DFT results

Mn2NiGa (Fm-3m); r2SCAN meta-GGA; total magnetic moment per atom 2.07 Bohr magnetons per atom
CoTmSi2 (Cmcm); r2SCAN meta-GGA; ω_p,mid/ω_p,max (principal values) 0.86; fraction of incident solar radiation absorbed by a flat surface 46 %; daylight transmittance at a film thickness of 10 nm 38 %; −ε_1/ε_2 at 633 nm 0.00; 633 nm reflectivity 45 %; ΔR between polarizations at 633 nm 9 points
GaAgScY (F-43m); r2SCAN meta-GGA; unscreened intraband plasma energy 3.13 eV; lowest plasmon frequency 12.55 eV; α_s (opaque sample) 49 %; daylight transmittance of a 10 nm film 33 %; mean imaginary dielectric constant ε₂ due to interband transitions at wavelengths of 800 to 2500 nm 30
Pd3MgY2Ge4 (P-4m2); r2SCAN meta-GGA; hyperbolic bandwidth 0.00 eV; mean imaginary dielectric constant ε₂ due to interband transitions at wavelengths of 800 to 2500 nm 32
CuPt-ordered AlInP2 (R3m), -1% uniaxial deformation along [0001]; HSE06 hybrid DFT; computed bandgap 2.10 eV; vs experiment: Al0.5In0.5P (alloy, F-43m): smallest direct gap 2.61 eV (film, 6e+17 carriers per cm³, p-type cladding layer in laser structure, photoreflectance)
ZnYb2Se4 (Fd-3m); Boltzmann equation in r²SCAN (remark: without scattering by electrons or spins); ratio of maximum to minimum directional lattice thermal conductivity at 300 K from the Boltzmann transport equation with the r2SCAN functional 1.00; smallest principal value of the lattice thermal conductivity tensor at 300 K calculated with the r²SCAN functional 4.47 W m-1 K-1; direction-averaged lattice contribution to the thermal conductivity at 300 K from Boltzmann transport theory at the r2SCAN level 4.47 W m-1 K-1
Pb2AgTeO6 (R3); r2SCAN meta-GGA; worst-axis resistivity scaling figure of merit ρ_0 × λ 787 ×10⁻¹⁶ Ω m²; transport spin polarization -62 %
C3H7N2O4PS (P21/c); r²SCAN+rVV10; mean atomic volume 10.5 A^3/atom; vs experiment: volume 11.09 Å³/atom (120 K, diffraction)
BiAgBa (P63/mmc); DFT-LDA (remark: without LO-TO splitting); highest phonon wavenumber at q = 0 (without LO–TO splitting) 136 cm^-1
Al2Cu2Te3S (C2), Cu vacancy, at the defect's most favorable μ limit; r²SCAN+rVV10 with HSE06 band edges; defect formation energy ΔH_D,q (q = 0, E_F = E_V) 0.86 eV; defect formation energy ΔH_D,q (q = -1, E_F = E_V) 0.92 eV
Pt2PdRh (P4/mmm); r2SCAN meta-GGA; ε_2^inter(0.5 eV) 161; ε_2^inter(0.75 eV) 109; ε_2^inter(1 eV) 67; ε_2^inter(1.25 eV) 42; ε_2^inter(1.5 eV) 33; ε_2^inter(2 eV) 24
cubic hafnium(IV) nitride, -1.2% uniaxial deformation along [111]; HISS; mean atomic volume 10.6 A^3/atom; vs experiment: unstrained Hf3N4 (I-43d): volume 10.75 Å³/atom (diffraction)
BeHgO2 (I-42d); HSE06 hybrid DFT; clamped-ion dielectric permittivity ε(∞) 5.19; refractive index n 2.28; birefringence 0.083; reflectivity below the band gap 0.152; clamped-ion polarisability 6.01 Å³ per formula unit
AgMo on amorphous HfSiO4; r2SCAN meta-GGA (remark: a learned potential made the glass; this method failed a lab check: effective work function on HfO₂); effective metal work function 4.03 eV
GaAlY2O6 (P21/c); HSE06+BSE; index of refraction at 589 nm (excitons included) 2.059
TiAmNaO4 (P21/m); r2SCAN meta-GGA; total magnetic moment per atom 0.86 Bohr magnetons per atom
GaPd5Mg4 (P4/mmm); r2SCAN meta-GGA (remark: metallic, and in good metals electrons carry most of the heat); ratio of bulk to shear moduli (K/G) 3.65; P-wave velocity V_P 4.51 km s⁻¹; transverse wave speed c_T 2.02 km s⁻¹; mean sound velocity v_m 2.28 km s⁻¹; Θ_D 272 K; κ_ph,min 0.77 W m-1 K-1
Hg4Ba (I4/mmm); r2SCAN meta-GGA; mean atoms-in-molecules (AIM) basin volume for Ba 27.6 Å^3; mean atoms-in-molecules (AIM) basin volume for Hg 29.0 Å^3
Ni12SrB6 (R-3m); r2SCAN meta-GGA; L* value 79; CIELAB a* (+ red, − green) 1; yellowness (b*) 6; C* 6
wurtzite gallium nitride, diffusion of interstitial W, 2+ charge state, unpaired electrons: 2; r2SCAN meta-GGA (remark: this method missed its lab check); diffusion barrier in the (0 0 1) plane 1.07 eV
rubidium tetracyanoplatinate (Imma); r2SCAN meta-GGA; F_vib(50 K) 87 meV per atom; F_vib(100 K) 82 meV per atom; F_vib(200 K) 64 meV per atom; F_vib(298 K) 38 meV per atom; F_vib(600 K) -78 meV per atom; F_vib(1000 K) -283 meV per atom
B1 cadmium oxide; rVV10 (remark: without LO-TO splitting); highest phonon wavenumber at q = 0 (without LO–TO splitting) 239 cm^-1; vs experiment: highest zone-centre phonon 262 cm⁻¹ (rocksalt, infrared measurements)
Cr3HfGe2 (P63/mmc); r2SCAN meta-GGA; Hf magnetic moment -0.13 μ_B; Ge magnetic moment -0.06 μ_B
Ta3SbS8 (P63mc); r2SCAN meta-GGA; hyperbolic bandwidth 0.76 eV; mean imaginary dielectric constant ε₂ due to interband transitions at wavelengths of 800 to 2500 nm 6.6